Computed values

| crystal | symmetry | system | theory | mean atomic volume [A^3/atom] | experimental value |
|---|---|---|---|---|---|
| orthorhombic TaNiB2 | Pnma, No. 62 | - | DFT (r2SCAN) | 9 | volume 9.58 Å³/atom (diffraction) |
| LaCrO4 | P21/c | - | DFT (r2SCAN) | 14 | - |
| Sr2ScPaO6 | P21/c | no spin | DFT (r2SCAN) | 15 | - |
| HfZrMoN3 | P3m1 | -2.4% biaxial strain in the (0001) plane | DFT (LDA) | 10 | - |
| TiNbZn6 | Fm-3m | - | DFT (r2SCAN) | 15 | - |
| hexagonal trichloroborane | P63/m, No. 176 | - | r2SCAN+rVV10 | 25 | volume 26.21 Å³/atom (diffraction) |
| zinc-blende ZnS | - | +1.2% biaxial strain in the (001) plane | Stillinger-Weber (force field) | 20 | unstrained ZnS (F-43m): volume 19.09 Å³/atom (diffraction) |
| trigonal silicon carbide | P3m1, No. 156 | +2% uniaxial strain along [1-100] | GFN1-xTB (tight binding) | 12 | unstrained SiC (27-layer polytype, R3m): volume 10.34 Å³/atom (diffraction) |